Within r2SCAN+rVV10, Ba4PtSBr2 in P2/m is found to have a plasma frequency of 1.56 eV, an RMS Fermi velocity of 2.98 ×10⁵ m/s, a bulk resistivity × electron mean free path of 64.5 ×10⁻¹⁶ Ω m², a smallest principal plasma frequency of 0.58 eV, a maximum plasma frequency of 2.39 eV and an electrical resistivity times electron mean free path (ρ·λ) for transport along the best axis of 29.0 ×10⁻¹⁶ Ω m².
Within r2SCAN+rVV10, PuBr3F in P1 is found to have an energy above the convex hull of 118 meV atom⁻¹, a cohesive energy of 3.87 eV atom⁻¹, a mass density of 5.42 g/cm3 and a formation energy with SOC of -2.080 eV atom⁻¹.
The (110) surface of indium monoarsenide (InAs) (outermost layer InAs, subsurface InAs) was studied in r2SCAN+rVV10, where its In surface-atom displacement along the outward normal, referenced to the slab center equals -0.48 Å and its As surface-atom displacement along the outward normal, referenced to the slab center equals 0.27 Å.
Ca4NiO6 in R-3c was studied in r2SCAN+U, where its E_form equals -2.64 eV atom⁻¹.
Rb2TiSe3 in P-1 was studied in r2SCAN+rVV10, where its m*h (15° off [11−1]) equals 1.8 m_e, its m*h (11° off [111]) equals 6.2 m_e and its m*h (17° off [1−10]) equals 10 m_e.
Yb2CdGe2 in P4/mbm was studied in r2SCAN, where its shortest Ge–Ge distance equals 2.50 Å, its minimum cadmium–germanium bond distance d_min equals 2.89 Å and its minimum ytterbium–germanium bond distance d_min equals 2.98 Å.
Within r2SCAN, MgTi2Pd4Zn in R-3m is found to have an E_form of -0.60 eV atom⁻¹.
Within r2SCAN, Sr2Pd6Sb in C2/m is found to have a real part of the dielectric constant at a wavelength of 633 nm of -4.0 and an ε″(633 nm) of 15.
Within r2SCAN, Zr3CuGa3 in C2/m is found to have a worst-axis resistivity scaling figure of merit ρ0 × λ of 29.4 ×10⁻¹⁶ Ω m² and a degree of transport spin polarisation of 17 %.
Pnma Co2Si(001) on R-3m MgCN2(11-20) was studied in r2SCAN+rVV10 with HSE06 band edges (remark: this method failed a lab check: a barrier's change between two metals on one substrate), where its electron barrier height equals 2.78 eV and its hole barrier height equals 2.25 eV.
Within HSE06, molybdenum on the calcium site in scheelite-type calcium molybdenum oxide is found to have a trap level Et − Ev (3+/4+) of 0.97 eV, a trap depth Ec − Et (3+/4+) of 4.10 eV, a trap level Et − Ev (2+/3+) of 1.90 eV, a trap depth Ec − Et (2+/3+) of 3.16 eV, a trap level Et − Ev (1+/2+) of 2.62 eV and a trap depth Ec − Et (1+/2+) of 2.44 eV.
a-Ge0.4Te0.37S0.23 was studied in r2SCAN+rVV10 (remark: a learned potential made the glass), where its ρ equals 4.72 g/cm3.
Au4Al4TeSe7 in Pm was studied in PBEsol, where its E_form equals -0.43 eV atom⁻¹.
TaWO5 in C2/c was studied in r2SCAN, where its E_form equals -2.58 eV atom⁻¹.
Within r2SCAN+U, Ni2VO3(PO4) in Cm is found to have an elastic modulus c44 of 86.1 GPa, an elastic modulus c55 of 64.5 GPa, an elastic modulus c66 of 48.1 GPa, an elastic modulus c15 of 7.1 GPa, an elastic modulus c25 of 18.1 GPa and an elastic modulus c35 of 5.3 GPa.
Within r2SCAN with HSE06 band edges, O vacancy in BaSm2PtO5 in P4/mbm (site 2b at 0 0 0.5, in the growth that favours it most) (remark: further charges may be stable) is found to have a formation energy E_f of the defect with charge +2 for a Fermi level at the top of the valence band of -1.36 eV, a formation energy E_f of the defect with charge +1 for a Fermi level at the top of the valence band of 1.26 eV and a formation energy E_f of the defect with charge 0 for a Fermi level at the top of the valence band of 2.17 eV.
Y6Cu5Ga in Cmmm was studied in r2SCAN, where its spectral position of the reflectivity minimum equals 430 nm and its dip reflectivity R_dip equals 35 %.
Ag3VSeS3 in R3m was studied in r2SCAN+rVV10, where its one-dimensional r.m.s. amplitude of vibration of silver atoms at 0 K equals 0.055 Å, its one-dimensional r.m.s. amplitude of vibration of vanadium atoms at 0 K equals 0.044 Å, its one-dimensional r.m.s. amplitude of vibration of selenium atoms at 0 K equals 0.049 Å and its one-dimensional r.m.s. amplitude of vibration of sulfur atoms at 0 K equals 0.056 Å.
SrRh2Al2 in P4/nmm was studied in r2SCAN, where its plasma frequency equals 3.50 eV, its RMS Fermi velocity equals 4.66 ×10⁵ m/s, its bulk resistivity × electron mean free path equals 20.2 ×10⁻¹⁶ Ω m², its smallest principal plasma frequency equals 2.15 eV, its maximum plasma frequency equals 4.01 eV and its electrical resistivity times electron mean free path (ρ·λ) for transport along the best axis equals 15.7 ×10⁻¹⁶ Ω m².
Within r2SCAN+rVV10, Ge2Se3 in R-3m is found to have a minimum germanium–selenium bond distance d_min of 2.57 Å.
Within r2SCAN, ScZrN2 in P4/mmm is found to have a r2SCAN resistivity of a square wire of width 8 nm at 300 K, including any spin-orbit correction of 19.8 micro-ohm cm, an electron Drude lifetime τD at T = 300 K from r2SCAN, with spin–orbit correction if any of 10.3 fs, a r2SCAN Ziman electron-phonon resistivity at 77 K, SOC-corrected where applicable of 0.56 micro-ohm cm, a ħω_p (r2SCAN, incl. any SOC correction) of 6.65 eV, a phonon-limited TCR at 300 K of 0.482 % per K and a r2SCAN electrical resistivity anisotropy ratio (max/min, including any SOC correction) of 1.09.
TlAgHg2Te4 in I-42m was studied in r2SCAN+rVV10, where its bulk modulus B equals 42 GPa.
Within r2SCAN, LaIrSn3 in I4mm is found to have an average interband dielectric loss factor ε″ over the 800–2500 nm band of 31.
barium zinc oxide (BaZnO2) in P3121 was studied in r2SCAN, where its mean Bader basin volume V_Bader of Ba equals 24.7 Å³, its mean Bader basin volume V_Bader of Zn equals 11.3 Å³ and its mean Bader basin volume V_Bader of O equals 15.6 Å³.
Fe (110) deposited on Y2O3 (110) was studied in r2SCAN+rVV10 with HSE06 band edges, where its electron barrier height equals 2.13 eV.
Sr2Co2Ge2N in C2/m was studied in r2SCAN, where its orbital-resolved DOS at EF for Sr 4d (eV⁻¹ per Sr atom) equals 0.25, its orbital-resolved DOS at EF for Co 3d (eV⁻¹ per Co atom) equals 0.89, its orbital-resolved DOS at EF for Ge 4s (eV⁻¹ per Ge atom) equals 0.021, its orbital-resolved DOS at EF for Ge 4p (eV⁻¹ per Ge atom) equals 0.37 and its orbital-resolved DOS at EF for N 2p (eV⁻¹ per N atom) equals 0.29.
Within r2SCAN, Sr3Zn4Sn4 in Immm is found to have a minimum zinc–tin bond distance d_min of 2.60 Å, a minimum strontium–tin bond distance d_min of 3.48 Å and a minimum strontium–zinc bond distance d_min of 3.51 Å.
CuCd2V2O8 in P-1 was studied in r2SCAN, where its m*h (8° off [110]) equals 7.1 m_e, its m*h (18° off [10−1]) equals 13 m_e and its m*h (21° off [1−10]) equals 38 m_e.
Nb2CrMn in Fm-3m (+2% axial strain along [001] at fixed cross-section) was studied in HISS, where its frequency of the lowest Γ-point optical mode (negative values denote imaginary frequencies) equals 225.2 cm-1.
Within r2SCAN+rVV10, C15H13IN2OS in P-1 is found to have a me* (13° from [100]) of 2.8 m_e, an electron effective mass me* at 14° from c of 5.6 m_e and an effective electron mass at 8° to the b* axis of 22 m_e.
stephanite (Ag5SbS4) was studied in r2SCAN, where its average volume per atom equals 21.2 Å³/atom. In the lab, it shows a volume of 20.87 Å³/atom (diffraction).
Zr2Cu2Zn15 in R-3m was studied in r2SCAN, where its real part of the dielectric constant at a wavelength of 633 nm equals 0.43 and its ε″(633 nm) equals 20.